Task: estimate the a hybrid's calculation of manganese's light (HSE06 ΔSCF on r2SCAN+U's structure, scaled to measurement) result for Li2MgCl4 [Imma, no. 74].
Answer: Eem(Mn²⁺) 1.97 eV